DFT results

compound & space group & case & method & remark & result & expt. \\
\hline
F6IrK & R-3, no. 148 & - & r²SCAN & - & distance to the convex hull 0.0 meV/atom; energy of cohesion 3.80 eV/atom; crystal density 4.91 g/cm³; formation energy with SOC -2.165 eV/atom & - \\
Ag2AuSn & I-4m2, no. 119 & - & r²SCAN & - & color coordinate L* 85; redness (a*) 2; color parameter b* -1; C*_ab 2 & - \\
Zr5Pb3Se & P63/mcm & (0001) surface, ending in half a plane of Zr2Se over Zr3Pb3 & r²SCAN & - & outward displacement of the outermost Zr atoms relative to the slab centre -0.34 Å; outward displacement of the outermost Se atoms relative to the slab centre 0.12 Å & - \\
Cd2OTe & I-42d, no. 122 & +3% (001) biaxial strain & r²SCAN+rVV10 & - & electronic DOS in a window of about ±0.2 eV centered on the Fermi energy 0.109 states/eV per atom & - \\
B2 ClK & - & - & r²SCAN+rVV10 & - & band gap pressure coefficient 204 meV/GPa; calculated change in band gap per unit volumetric strain -5.15 eV; calculated slope of the minimum direct gap vs. ln(V/V_0) -5.32 eV; incompressibility K 25.3 GPa & bulk modulus = 28.7 GPa (B2, powder, isothermal, high-pressure phase, extrapolated to zero pressure, derivative assumed 4, static compression) \\
MgSc5Zn3 & P6_3/mcm, no. 193 & - & r²SCAN & - & E_form -0.24 eV/atom & - \\
Ca2O4Zr & Pbam, no. 55 & Cl_{O}, 4g position, fractional coordinates 0.23, 0.04, 0, growth environment where the defect forms most readily & r²SCAN with HSE06 band edges & further charges may be stable & energy of defect formation with the Fermi level at the gap centre 0.16 eV & - \\
C2SiTa2V & I4mm, no. 107 & - & PBEsol & - & bulk elastic modulus 212 GPa & - \\
C10H16O5 & P2_1, no. 4 & - & r²SCAN+rVV10 & - & calculated smallest direct gap 4.81 eV & - \\
Si3Y3Zn & Imm2, no. 44 & - & r²SCAN & - & zz component of the Zn electric-field-gradient tensor in its principal axis system 1.81 ×10²¹ V/m²; EFG asymmetry (Zn) 0.16; size of the Zn NMR quadrupolar coupling C_Q 5.33 MHz; highest Zn NQR frequency 1.59 MHz & - \\
BaCa2Si2 & P2_1/m, no. 11 & - & r²SCAN & - & total solar absorptance of an opaque surface 57 %; visible light transmittance of a 10 nm film 26 %; hyperbolic bandwidth 0.25 eV; interband ε_2 averaged over 800–2500 nm 5.3 & - \\
ordered Zn2PtIn0.5Al0.5 & P-6m2, no. 187 & - & PET-OMAD-S (machine-learned potential) & - & E_form -0.37 eV/atom & - \\
BCIn2Ir2Ni4 & I4/mmm, no. 139 & - & SevenNet-l3i5 (machine-learned potential) & - & lowest zone-center optical phonon frequency (negative if imaginary) -27.02 cm-1 & - \\
Pt15HgSi24 & P3m1 & - & r²SCAN & - & E_form -0.44 eV/atom & - \\
Ir2MgO6Pd & Cmmm, no. 65 & - & r²SCAN & - & T_C 166 K; magnetic ordering temperature in the mean-field approximation 213 K; T_CW 213 K; bandwidth of the spin-wave dispersion 230 meV & - \\
AuCsS2 & P4/mbm, no. 127 & - & sX-LDA & - & calculated band-gap energy 1.68 eV & - \\
Ca3Al3NbSi2O14 & P321 & - & r²SCAN & - & gravimetric heat capacity (T = 300 K) 0.694 J g⁻¹ K⁻¹ & - \\
GaN & - & As_{N}-Be_{Ga} & r²SCAN & As_N–Be_Ga(+4) can rearrange into a lower defect; As_N–Be_Ga(+4) has rearranged away from the named sites; As_N–Be_Ga(+4) may not be converged; As_N–Be_Ga can rearrange into a lower defect & charge-state transition level (4+/2+) referenced to the VBM -0.38 eV & - \\
N2Sr2Zn & I4/mmm, no. 139 & (110) surface plane, top layer N2Sr2Zn, then N2Sr2Zn, from the bulk band edges & r²SCAN & - & conduction band minimum below the vacuum level 2.12 eV & - \\
CdTe & - & Mg interstitial migration, 2+ charge state & RPA+ on r²SCAN's orbitals & this method missed its lab check & E_mig for diffusion in three dimensions 0.63 eV & - \\
Ir3LaTi2 & P4/mmm, no. 123 & - & PBEsol & - & E_form -0.76 eV/atom & - \\
CoS2Sb & R-3m, no. 166 & - & r²SCAN & - & reflectivity for light of wavelength 450 nm 58 %; reflectivity for light of wavelength 550 nm 50 %; reflectivity for light of wavelength 633 nm 51 %; reflectivity for light of wavelength 650 nm 51 % & - \\
C7Cr2Sc5 & Cmmm, no. 65 & - & r²SCAN & metallic, and in good metals electrons carry most of the heat & Pugh's ratio B/G 1.48; v_l 8.39 km s⁻¹; shear-wave speed c_s 5.00 km s⁻¹; mean sound velocity v_m 5.53 km s⁻¹; Debye temp. 724 K; minimum lattice thermal conductivity 2.0 W m-1 K-1 & - \\
B2C2Sr & I4/mcm, no. 140 & temperature: 300 K & r²SCAN & - & median speed of heat-carrying phonons along the lowest-κ direction 3.7 km s⁻¹; median heat-carrier lifetime in the least thermally conductive direction 33 ps & - \\
crystalline MoNbN2/Al2O3 interface, with 2 O/nm² at the interface & - & - & r²SCAN & a learned potential made the glass & work function of the metal surface exposed by separating the interface 5.050 eV; work of separation with slabs frozen at the interface geometry 2.978 J/m2 & - \\
AsSc6Se2Te3 & C2/m, no. 12 & - & r²SCAN & - & average volume per atom 22.9 Å³ per atom & - \\
Fe3ZnC & R-3m & - & r²SCAN & - & square root of the per-axis mean-square displacement (MSD) of Fe at 0 K 0.041 Å; square root of the per-axis mean-square displacement (MSD) of Zn at 0 K 0.043 Å; square root of the per-axis mean-square displacement (MSD) of C at 0 K 0.050 Å & - \\
CaPtYZn & Amm2, no. 38 & - & r²SCAN & - & shear modulus of elasticity 23.8 GPa; Young's modulus 63.7 GPa; Poisson's ratio 0.34; crystal density 6.93 g/cm³; incompressibility K 64.0 GPa; A_U 0.42 & - \\
AlAuCuTi & F-43m, no. 216 & - & r²SCAN & - & nearest-neighbour Au–Al distance 2.69 Å; nearest-neighbour Ti–Cu distance 2.69 Å & - \\
PtSi3Sr2 & Fmmm, no. 69 & - & r²SCAN & - & elastic stiffness constant C44 37.0 GPa; elastic stiffness constant C55 62.6 GPa; elastic stiffness constant C66 36.2 GPa & - \\
Sb2O3 & P63mc & at 4 GPa & MS-B86bl & - & calculated band-gap energy 0.87 eV & Sb2O3 (Fd-3m) at ambient pressure: optical gap = 4.0 eV (roughly, for indirect transitions, at an unstated temperature, by optical measurements) \\
CdCu2S2Se2Si & Fmm2, no. 42 & - & PBEsol & - & lowest zone-center optical phonon frequency (negative if imaginary) 49.34 cm-1 & - \\